[r²SCAN] Ti2NbSnN (Cmcm): formation energy from the elements = -0.94 eV per atom
[GGA-PBEsol] LaAg2Al3 (P6/mmm): formation energy from the elements = -0.41 eV per atom
[r2SCAN+U] Ni2MoO5 (P-1): formation energy from the elements = -1.59 eV per atom
[r2SCAN+U] MnW(PO4)2 (P21/m): formation energy from the elements = -2.30 eV per atom
[r2SCAN+rVV10] C6H17NO2P2 (P-1): formation energy from the elements = -0.39 eV per atom
[MACE-MPA-0 (machine-learned potential)] VHg (P21/m): formation energy from the elements = 0.24 eV per atom
[r2SCAN+rVV10] Pd(AsF6)Br (P1): formation energy from the elements = -1.75 eV per atom
[GGA-PBEsol] A15 Nb3Sn: formation energy from the elements = -0.22 eV per atom; vs measured: NbSn0.3333 (alloy, Pm-3n): formation enthalpy = -21.59 kJ/mol (298 K, Knudsen effusion mass spectrometry at high temperature)
[mBEEF] Ca3MgIn (Cmcm) (remark: doubtful: it includes the strain energy of another functional's geometry): formation energy from the elements = -0.27 eV per atom
[r²SCAN] MnCoRuZn (F-43m): formation energy from the elements = -0.02 eV per atom
[r2SCAN+rVV10] US2Br2 (C2/m): formation energy from the elements = -1.38 eV per atom
[r2SCAN+rVV10] CrTiWN3 (P3m1): formation energy from the elements = -0.92 eV per atom
[r²SCAN] MgTa3Ru4 (I4/mmm): formation energy from the elements = -0.48 eV per atom
[r2SCAN+rVV10] C13H15Cl2NO2 (P-1): formation energy from the elements = -0.25 eV per atom
[r2SCAN+rVV10] OsOBrCl (Imm2): formation energy from the elements = -0.73 eV per atom
[r2SCAN+U] NiPuF6 (R-3): formation energy from the elements = -3.24 eV per atom
[r²SCAN] Hf2NbFe (P4/mmm): formation energy from the elements = 0.00 eV per atom
[r2SCAN+U] FeCr(PO4)2 (R3): formation energy from the elements = -2.29 eV per atom
[r²SCAN] Fe6CoPd (R-3m): formation energy from the elements = -0.06 eV per atom
[TM] CuIn (P63/mmc): formation energy from the elements = 0.07 eV per atom
[r2SCAN+rVV10] AlSiAsS (P3m1): formation energy from the elements = -0.56 eV per atom
[r²SCAN] Ca2AuSb (Fm-3m): formation energy from the elements = -1.02 eV per atom
[r2SCAN+rVV10] Al2S3 (Cmc21): formation energy from the elements = -1.25 eV per atom; vs measured: Al2S3 (P61): formation enthalpy = -172.9 kcal/mol (298 K, combustion microbomb calorimetry)
[r²SCAN] HoPdSn (P-62m): formation energy from the elements = -0.99 eV per atom
[r²SCAN] SrPdSn6 (Amm2): formation energy from the elements = -0.23 eV per atom
[r2SCAN+rVV10] AgNbF6 (P42/mcm): formation energy from the elements = -2.87 eV per atom
[GGA-PBEsol] YNi3Zn2 (P6/mmm): formation energy from the elements = -0.39 eV per atom
[r²SCAN] IrAl3 (P63/mmc): formation energy from the elements = -0.74 eV per atom
[r²SCAN] InFeF6 (P-1): formation energy from the elements = -2.70 eV per atom
[GGA-PBEsol] AgBiP2Se6 (R-3): formation energy from the elements = -0.17 eV per atom
[r²SCAN] MgZn2N2 (P-3m1): formation energy from the elements = -0.32 eV per atom
[r²SCAN] CsCdPdF5 (Imma): formation energy from the elements = -2.25 eV per atom